First-principles data

When Ta2V3Ga [Amm2] is calculated with r²SCAN, the volume per atom is 15.1 Å^3/atom.
When NaSbF6 [Fm-3m] (pressurized to 1.5 GPa) is calculated with PBEsol, the conduction-band effective mass is 0.89 m_e.
When LiSr2Be(B2O5)(BO3) [P21/c] is calculated with r²SCAN, the density ρ is 3.40 g/cc, the decomposition energy ΔE_d (compound minus competing phases) is 1 meV per atom and the cohesive energy per atom is 6.27 eV/atom.
We ran MACE-MPA-0 (machine-learned potential) on Zr2Ni2GeSi [Pmn21] and found that its lowest zone-center optical phonon frequency (negative if imaginary) is 87.16 cm⁻¹.
When Sb2AlP3 [I-4m2] is calculated with PBEsol, the lowest zone-center optical phonon frequency (negative if imaginary) is -40.56 cm⁻¹.
When Ba2NiTeO6 [P-3m1] is calculated with r2SCAN+U, the highest magnetic moment on any atom is 1.65 μB, the magnetization is 0.15 T and the E(lowest non-FM order) − E(FM) is 0.0 meV per magnetic atom.
When a sheet of ZrSn2S6 is calculated with vdW-DF-cx, the conduction-band effective mass is 0.60 m_e.
We ran GW (G₀W₀@PBE) on KF [Fm-3m] (at 9 GPa) and found that its calculated energy band gap is 10.82 eV. In experiments on KF (Fm-3m) at ambient pressure, the band gap is 11.0 eV.
We ran PET-OMat-S (machine-learned potential) on HfZrTi2N4 [P4/mmm] and found that its lowest zone-center optical phonon frequency (negative if imaginary) is 111.9 cm⁻¹.
We ran LDA on BaMg2 [P63/mmc] and found that its volume per atom is 30.9 Å^3/atom. In experiments on it, the volume is 34.04 Å³/atom (293 K, diffraction).
When CdS [Cmc21] is calculated with HSE06@PBE, the calculated energy band gap is 2.11 eV. Experiment gives CdS (hexagonal, P63mc) a band gap of 2.42 eV.
When CuTa3Se6 [Cmc21] is calculated with r²SCAN, the net magnetization is 0.00 Bohr magnetons per atom.
When W3Mo [Pm-3m] is calculated with r²SCAN, the ΔE_f is 0.55 eV/atom.
We ran PBEsol on TiSi [Cmmm] (pressurized to 2.5 GPa) and found that its lowest zone-center optical phonon frequency (negative if imaginary) is 162.7 cm⁻¹.
When CaIrSi3 [I4mm] is calculated with PBEsol, fully quasi-harmonic, the fully quasi-harmonic average linear thermal expansivity at 300 K using the PBEsol functional is 10.0 ppm/K.
When ThNCl [P4/nmm] is calculated with rev-vdW-DF2, the net magnetization is 0.00 Bohr magnetons per atom.
When ZnBe4S5 [I-4] is calculated with r²SCAN, the compression modulus is 93 GPa.
When PbBO2F [P21] is calculated with r²SCAN, the largest squared coupling factor of the longitudinal thickness mode is 3.5 %, the largest e_33 over all crystal orientations is 1.41 C/m², the highest e31,f of a substrate-clamped film is 0.56 C/m² and the maximum piezoelectric energy-harvesting FOM (e31,f)²/(ε_0ε_r) is 2.4 GPa.
We ran r2SCAN+rVV10 on VSbO4 [P21/m] and found that its net magnetization is 0.00 Bohr magnetons per atom.
When Ru2IrNi [P3m1] is calculated with r²SCAN, the lowest zone-center optical phonon frequency (negative if imaginary) is 107.2 cm⁻¹.
When CuMnVO4 [Cmcm] is calculated with r²SCAN, the density ρ is 4.86 g/cc, the decomposition energy ΔE_d (compound minus competing phases) is 30 meV per atom and the cohesive energy per atom is 5.29 eV/atom.
We ran r²SCAN on HfRhGe [P-62m] and found that its density ρ is 12.02 g/cc, its decomposition energy ΔE_d (compound minus competing phases) is 9 meV per atom, its cohesive energy per atom is 6.15 eV/atom and its total DOS at the Fermi energy is 0.57 per eV per atom.
We ran LDA on NbV [Pm-3m] and found that its volume per atom is 14.9 Å^3/atom.
We ran r2SCAN+rVV10 on KSn2I5 [I4/mcm] and found that its density ρ is 5.02 g/cc, its decomposition energy ΔE_d (compound minus competing phases) is 4 meV per atom and its cohesive energy per atom is 2.70 eV/atom.
When YNiSi [P-6m2] is calculated with r²SCAN, the incompressibility is 112 GPa, the G is 43 GPa and the Young's modulus is 114 GPa.
We ran r²SCAN on DyBO3 [R-3c] and found that its ΔE_f is -3.36 eV/atom.
When rutile SnO2 [P42/mnm] ((001) biaxial strain, ε = +3%) is calculated with PBEsol, the lowest zone-center optical phonon frequency (negative if imaginary) is 125.5 cm⁻¹, the direction-averaged lattice contribution to the thermal conductivity at 300 K is 31.82 W m-1 K-1, the in-plane (⊥ c) lattice thermal conductivity at 300 K is 23.14 W m-1 K-1, the c-axis lattice thermal conductivity at 300 K is 49.17 W m-1 K-1 and the average lattice thermal conductivity of the isotopically pure crystal at 300 K is 33.41 W m-1 K-1. In experiments on unstrained SnO2 (P42/mnm), the thermal conductivity is 30.2 W/(m K) (ceramic, 310.5 K, 98 wt% SnO2, bulk density 6.56 g/cm3). In experiments on unstrained SnO2 (rutile, P42/mnm), the thermal conductivity is 55 W/(m K) (in the basal plane). In experiments on unstrained SnO2 (tetragonal, P42/mnm), the thermal conductivity is 51.4 W/(m K) (single crystal, along c, 298 K, laser flash).
When a two-dimensional (2D) nanosheet of SnCuO2 [P4mm] (thickness of 2 layers) is calculated with PBE+D3(BJ), the energy of cleavage is 0.39 J/m2.
We ran r2SCAN+rVV10 on Na2SnGeSe4 [P2/m] and found that its volume per atom is 23.4 Å^3/atom.
When fluorite-type AuAl2 ((001) biaxial strain, ε = -1%) is calculated with EAM (force field), the energy difference ΔE with respect to the unstrained lattice is -1.364 meV per atom and the mean biaxial stress (tension positive) is 1.038 GPa.
We ran r²SCAN on Ta3B8 [P6/mmm] and found that its G is 238 GPa and its Young's modulus is 555 GPa.
When cubic double perovskite Ba2LuOsO6 is calculated with r²SCAN, the density ρ is 8.51 g/cc and the cohesive energy per atom is 6.11 eV/atom.